First-principles data

Compound  Space group  System  Theory  Remark  Phonon-limited resistivity at 300 K [μΩ cm]  measured
L12 ScAl3  Pm-3m  -1.5% biaxial strain in the (110) plane  DFT-PBEsol  -  6.0  -
MoGeSi  I4mm  -  DFT (r2SCAN)  doubtful  17.7  -
CaSn  Cmcm  -  DFT (r2SCAN)  -  39.3  -
Th3InN  Pm-3m  -  DFT-PBEsol  -  23.6  -
LaZnAl3  I4mm  -  DFT-PBEsol  -  25.0  -
beta-LiAl  Fd-3m  under biaxial strain of +2% in the (001) plane, other dimensions fixed  DFT-PBEsol  -  34.4  unstrained LiAl (Fd-3m): resistivity = 21 μΩ cm (295 K)
Ag  Fm-3m  -  DFT (r2SCAN)  -  1.8  resistivity = 1.6 μΩ cm (bulk)
ZrVC  R3m  -  DFT (r2SCAN)  -  36.8  -
bcc Na  -  at 8 GPa  DFT-PBEsol  -  1.3  Na (Im-3m) at ambient pressure: resistivity = 4.69 μΩ cm (298 K, conductivity)
α-Ta2C  P-3m1  +2% uniaxial strain along [0001]  DFT-PBEsol  -  15.6  unstrained Ta2C (P-3m1): resistivity = 49 μΩ cm (293 K)
HfTiO  P3m1  -  DFT-PBEsol  -  22.5  -
ZrNbN2  P-6m2  -  DFT (r2SCAN)  -  33.9  -
face-centered cubic Ir  -  ε_biax = -1.5% in the (001) plane  DFT (r2SCAN)  -  4.3  unstrained Ir (fcc, Fm-3m): resistivity = 5.3 μΩ cm (273 K)
MgPt2Zn  I4/mmm  -  DFT-PBEsol  -  3.4  -
L10 NiCu  -  -  DFT-PBEsol  -  4.1  -
HfNbC2  R-3m  lattice fixed to that of HfZrC2  DFT-PBEsol  -  28.7  -